Computed values

When Rh$_{4}$VMg$_{3}$ (R-3m) is calculated with r2SCAN, the volume per atom is 14 Å³/atom.

When ScCaTlBr$_{6}$ (P-31c) is calculated with r2SCAN+rVV10, the Br quadrupolar coupling constant C$_{Q}$ (absolute value) is 81.0 MHz and the highest nuclear quadrupole resonance frequency of bromine is 45.4 MHz.

When alumina (Al$_{2}$O$_{3}$) (Pna2$_{1}$) is calculated with r2SCAN, the rms vibrational amplitude of aluminum along a single axis at T = 0 K is 0.042 Å and the rms vibrational amplitude of oxygen along a single axis at T = 0 K is 0.049 Å.

When T′-Sm2CuO4 (I4/mmm) is calculated with r2SCAN and HSE06, the ω$_{LO}$,max is 649 cm-1.

When MoInO$_{4}$ (Cmmm) (at 600 K) is calculated with r2SCAN+U, the frequency ω at which the normalized cumulative κ$_{L}$ of 100 nm grains reaches 50% is 128 cm-1 and the frequency ω at which the normalized cumulative κ$_{L}$ of 100 nm grains reaches 90% is 297 cm-1.

We ran r2SCAN+rVV10 with HSE06 band edges on a vacant selenium site (Va$_{\mathrm{Se}}$) in alpha-arsenic triselenide (site 4e at 0.13 0.62 0.6, in the growth that favours it most) (remark: further charges may be stable) and found that its formation energy in the +2 charge state with the Fermi level at the valence band maximum is 0.28 eV, its formation energy in the +1 charge state with the Fermi level at the valence band maximum is 0.82 eV, its formation energy in the 0 charge state with the Fermi level at the valence band maximum is 0.72 eV, its formation energy in the -1 charge state with the Fermi level at the valence band maximum is 2.41 eV and its formation energy in the -2 charge state with the Fermi level at the valence band maximum is 4.78 eV.

When Ca2ZrPt4Ga3 (P-4m2) is calculated with r2SCAN, the optical absorption per unit volume of a small spherical particle in water between 400 and 700 nm is 21 μm²/μm³ and the optical absorption per unit volume of a small spherical particle in water between 700 and 1350 nm is 5.7 μm²/μm³.

When BiSrBa$_{2}$Na$_{3}$Sb$_{2}$ (Amm2) is calculated with r2SCAN+rVV10, the electron effective mass m* is 0.37 m_0.

We ran r2SCAN+rVV10 on ZrTe$_{2}$(0001) [P-3m1] grown on Bi$_{2}$O$_{2}$S(021) [Pnnm] (remark: this method failed a lab check: work of separation) and found that its work of separation is 0.28 J/m².

When Cu$_{8}$YSr$_{3}$O$_{16}$ (P-4) (double counting: following, bands: pbesol, kelvin: 600) is calculated with PBEsol+DMFT at 600 K, the proportion of states on the magnetic ions at the poorer edge of the DMFT band gap, defined as 0 if the gap is absent or set by a broad band is 0.00 %.

We ran r2SCAN+rVV10 on Ag$_{3}$GdTe$_{3}$ (R-3) and found that its V$_{zz}$(Te) is 9.10 ×10²¹ V/m² and its asymmetry parameter of the electric field gradient at Te is 0.08.

When SnCu$_{2}$SeS$_{2}$ (100) (Cmc2$_{1}$) (terminated by CuS over SnSe) is calculated with r2SCAN, the directionally averaged tensile surface stress is -0.5 N/m.

We ran r2SCAN+SOC on a neutral vacant magnesium site (Va$_{\mathrm{Mg}}$) in YLa$_{2}$MgO (P4/mmm) (40-atom cell, from the pure elements) and found that its E$_{form}$ is 2.0 eV.

We ran HSE06 on ordered PbS$_{0.5}$Se$_{0.5}$ (P4mm) and found that its computed largest gap near E$_{F}$ is 0.822 eV and its computed E$_{LUMO}$ − E$_{HOMO}$ is 0.822 eV. In experiments on PbS0.5Se0.5 (alloy, Fm-3m), the band gap is 0.33 eV (300 K).

We ran r2SCAN on ordered AgAlSe$_{1.5}$S$_{0.5}$ (20-1) (C2) (terminated by Ag over S, from the bulk band edges) and found that its conduction band minimum below the vacuum level is 3.9 eV.

We ran r2SCAN on UCu$_{2}$Ba$_{2}$S$_{5}$ (C2/m) and found that its m$_{e}$*[010] is 3.0 m_0, its conduction-band effective mass at 17° from the normal to the (001) plane is 9.0 m_0 and its effective mass of electrons at an angle of 17° to the crystallographic a axis is 28 m_0.

We ran OFR2 on manganese disilicide (MnSi$_{2}$) (Fm-3m) and found that its volume per atom is 14 Å³/atom.

We ran r2SCAN on RbCr3S5 (C2/m) and found that its average Bader volume per Rb atom is 26.4 Å^3, its average Bader volume per Cr atom is 9.7 Å^3 and its average Bader volume per S atom is 24.2 Å^3.

We ran r2SCAN with HSE06 band edges on magnesium substituting for gallium (Mg$_{\mathrm{Ga}}$) in ordered Ga$_{1.5}$Al$_{0.5}$O$_{3}$ (R-3) (site 6c at 0 0 0.18) and found that its zero-phonon energy for electron capture at a centre of charge 0 is 3.98 eV, its structural relaxation energy after a defect of charge 0 captures an electron is 1.44 eV, its average phonon energy ⟨ħω⟩ for electron trapping at a defect of charge 0 is 60 meV, its lower bound on the electron–phonon coupling strength (Huang–Rhys S) for electron capture at defect charge 0 is 24.0, its configuration-coordinate crossing-point barrier for electron capture by the 0 charge state is 1.13 eV and its emission peak energy for radiative electron capture in charge state 0 is 2.54 eV.

When Cu(100) [Fm-3m] grown on Ba$_{3}$W$_{2}$O$_{9}$(01-12) [R-3c] is calculated with r2SCAN+rVV10 (remark: this method failed a lab check: work of separation), the work of separation is 0.642 J/m².

We ran r2SCAN+U+rVV10 on CdCl2-type cobalt chloride (R-3m) and found that its rms displacement of Co along c at 298 K is 0.145 Å, its root-mean-square displacement of cobalt perpendicular to the c axis at 298 K is 0.099 Å, its rms displacement of Cl along c at 298 K is 0.124 Å and its root-mean-square displacement of chlorine perpendicular to the c axis at 298 K is 0.109 Å.

We ran optPBE-vdW on ordered Ta$_{1.5}$Nb$_{0.5}$Rh$_{2}$In (Amm2) and found that its volume per atom is 17 Å³/atom.

We ran r2SCAN on a neutral vacant zinc site (Va$_{\mathrm{Zn}}$) in Zn$_{7}$Mg$_{12}$Sr$_{2}$ (P-6) (site 1e at 2/3 1/3 0, Zn-rich) and found that its E$_{form}$ is 0.3 eV.

We ran Stillinger-Weber (force field) on ordered Hg$_{0.4}$Zn$_{0.6}$S$_{0.4}$Te$_{0.6}$ (R3m) (+1.5% uniaxial strain along [1-100]) and found that its volume per atom is 27 Å³/atom.

When MoAg$_{3}$O$_{3}$F$_{3}$ (R3) is calculated with r2SCAN, the elastic constant C$_{11}$ is 110 GPa, the elastic constant C$_{12}$ is 86.4 GPa, the elastic constant C$_{13}$ is 48.7 GPa, the elastic constant C$_{33}$ is 52.5 GPa, the elastic constant C$_{44}$ is 9.6 GPa and the elastic constant C$_{14}$ is -1.6 GPa.

We ran HSE06 + spin-orbit coupling on p-type conduction in PdBiSbO$_{6}$ (P-31c) and found that its thermoelectric power (TEP) at 900 K with doping of 1e+18 per cubic centimetre is 682 μV K⁻¹, its thermoelectric power (TEP) at 900 K with doping of 1e+19 per cubic centimetre is 485 μV K⁻¹, its thermoelectric power (TEP) at 900 K with doping of 1e+20 per cubic centimetre is 301 μV K⁻¹ and its thermoelectric power (TEP) at 900 K with doping of 1e+21 per cubic centimetre is 145 μV K⁻¹.

When CuPdSr$_{2}$As$_{2}$ (P-6m2) is calculated with r2SCAN, the d$_{NN}$(Cu–As) is 2.46 Å, the d$_{NN}$(Pd–As) is 2.46 Å and the d$_{NN}$(Sr–Pd) is 3.29 Å.

When TlNaCsCl$_{6}$ (Cm) is calculated with r2SCAN+rVV10, the d$_{NN}$(Tl–Cl) is 2.43 Å, the nearest-neighbour spacing d(Cl–Cl) is 2.71 Å, the d$_{NN}$(Na–Cl) is 2.71 Å and the d$_{NN}$(Cs–Cl) is 3.37 Å.

We ran MGGAC on a neutral vacant sulfur site (Va$_{\mathrm{S}}$) in mercury indium sulfide (HgIn$_{2}$S$_{4}$) (Fd-3m) (28-atom cell) and found that its computed largest gap near E$_{F}$ is 1.664 eV and its computed E$_{LUMO}$ − E$_{HOMO}$ is 1.664 eV. Experiment gives undoped HgIn2S4 (spinel, Fd-3m) a band gap of 2.0 eV (300 K, direct, optical).

When Zr$_{4}$O (0001) (R-3) (terminated by 3 Zr over O, 3 Zr and O) is calculated with r2SCAN, the surface energy σ is 2.0 J/m².

When demicheleite-(Cl) (bismuth sulfochloride) (Pnma) (on the r2SCAN+rVV10 structure) is calculated with PBE0 (remark: it relaxed far from the starting structure), the computed lowest direct bandgap is 3.33 eV. Experiment gives it a band gap of 1.89 eV (SbSI type).

When SrCd2Br6·8H2O (P21212) is calculated with r2SCAN+rVV10, the ratio of bulk modulus to shear modulus is 2.33, the longitudinal elastic wave velocity (v$_{l}$) is 3.45 km/s, the shear sound velocity is 1.80 km/s, the Debye-averaged speed of sound is 2.02 km/s, the Debye temperature θ$_{D}$ is 255 K and the κ$_{min}$ is 0.71 W/m-K.